Simulation summary

compound & symmetry & system & method & remark & result & experiment \\
\hline
wurtzite GaP & P63mc & -0.8% uniaxial strain along [11-20] & PBEsol & - & calculated minimum direct band gap 1.305 eV & GaP (P63mc): band gap 2.19 eV (nanostructure, film, 10 K, photoluminescence excitation) \\
AlBAs2 & P-4m2 & - & HSE06 & - & calculated minimum direct band gap 1.306 eV & - \\
GaN & R3m, #160 & - & HSE06 & - & calculated minimum direct band gap 3.083 eV & GaN (wurtzite, P63mc): band gap 3.42 eV (300 K) \\
NaZnP & P63/mmc, #194 & - & GW (G0W0 from r2SCAN) & - & calculated minimum direct band gap 2.165 eV & - \\
SrPbV2O8 & P-3, #147 & at the lattice parameters of SrGeV2O8 & PBEsol & - & calculated minimum direct band gap 2.659 eV & - \\
MoSeTe & Pnnm & sheet, 2 layers & LDA & - & calculated minimum direct band gap 1.235 eV & - \\
anhydrous phase B (Mg14Si5O24) & - & - & HSE06 & - & calculated minimum direct band gap 6.774 eV & - \\
NbRuAs & F-43m, #216 & at the lattice parameters of NbRuSb & r2SCANh & - & calculated minimum direct band gap 2.230 eV & - \\
HfAuAl & F-43m, #216 & +1% (001) biaxial strain & PBEsol & - & calculated minimum direct band gap 0.612 eV & - \\
C19Cr2Fe3O19Sb2 & P-1 & -3% uniaxial strain along [010] & HSE06 & - & calculated minimum direct band gap 2.816 eV & - \\
Cu2SiSe3 & P21/c, #14 & - & HSE06 & - & calculated minimum direct band gap 2.062 eV & - \\
CsKCdS2 & P3m1, #156 & - & HSE06 & - & calculated minimum direct band gap 1.734 eV & - \\
ordered Mg0.25Zn0.75S & C2/m, #12 & at the lattice parameters of MgCd3S4 & HSE06 & - & calculated minimum direct band gap 2.401 eV & Mg0.25Zn0.75S (alloy, P63mc): band gap 3.95 eV (film, 300 K, optical transmission) \\
Mg2SiSe4 & Fd-3m, #227 & - & OFR2 & - & calculated minimum direct band gap 0.312 eV & - \\
C18H12F4 & P-1 & - & GLLB-SC & - & calculated minimum direct band gap 2.448 eV & - \\
Li6S2Se & I4/mmm, #139 & -1.5% (001) biaxial strain & HSE06 & - & calculated minimum direct band gap 4.403 eV & - \\
CsKSe & R-3m, #166 & - & HISS & - & calculated minimum direct band gap 3.275 eV & - \\
LaYO4 & Cm, #8 & - & HISS & doubtful: the k-points may have missed a band edge, or a crossing of bands & calculated minimum direct band gap 6.584 eV & - \\
In2Al5As4Sb3 & R3m, #160 & under uniaxial strain of +1.5% in the [0001] direction & HSE06 & - & calculated minimum direct band gap 0.242 eV & - \\
Sr2CaS3 & P-3m1, #164 & - & SOGGA & - & calculated minimum direct band gap 2.757 eV & - \\
LaAuTe2 & Pc, #7 & - & HSE06 & - & calculated minimum direct band gap 2.256 eV & - \\
Cd3ZnSe4 & R3m & - & DD-RSH-CAM & - & calculated minimum direct band gap 2.095 eV & - \\
CsNa2TaSe3O & Cm, #8 & P = 2 GPa & LDA & - & calculated minimum direct band gap 2.589 eV & - \\
Al2Te3 & I41md & +1.2% uniaxial strain along [110] & revPBE0 & - & calculated minimum direct band gap 3.315 eV & unstrained Al2Te3 (hexagonal, P63mc): band gap 2.3 eV \\
ReSTe & F-43m, #216 & - & HISS & - & calculated minimum direct band gap 1.299 eV & - \\
AgCuAl2S4 & I-42m, #121 & +1.5% (001) biaxial strain & HSE06 & - & calculated minimum direct band gap 2.515 eV; directional harmonic mean hole mass ⟨1/mh*⟩⁻¹ 0.646 m_0; total energy per atom referenced to zero strain 2.369 meV atom⁻¹; avg. in-plane stress (+ = tension) 1.321 GPa & - \\
InGaPSb & Pmm2, #25 & - & r²SCAN & - & calculated minimum direct band gap 0.248 eV & - \\
ZrPt2S2Se4 & P3m1 & +4.5% shear strain between [11-20] and [1-100] & HISS & doubtful & calculated minimum direct band gap 0.943 eV & - \\
Zn5In2S8 & I-4m2, #119 & under uniaxial strain of +0.8% in the [110] direction & HSE06 & - & calculated minimum direct band gap 2.641 eV; directional harmonic mean hole mass ⟨1/mh*⟩⁻¹ 0.622 m_0; total energy per atom referenced to zero strain -0.368 meV atom⁻¹; uniaxial stress (tension positive) 0.386 GPa & unstrained Zn5In2S8 (P3m1): band gap 2.88 eV (powder, diffuse reflectance) \\
ordered Ga0.4Al0.6P & Cm, #8 & under uniaxial strain of +0.75% in the [100] direction & WC & - & calculated minimum direct band gap 1.889 eV & - \\
scheelite LuNbO4 & I41/a & +1% biaxial strain in the (001) plane & HSE12s & - & calculated minimum direct band gap 5.699 eV & - \\
RbNaAsH & P3m1, #156 & - & DSH & - & calculated minimum direct band gap 2.271 eV & - \\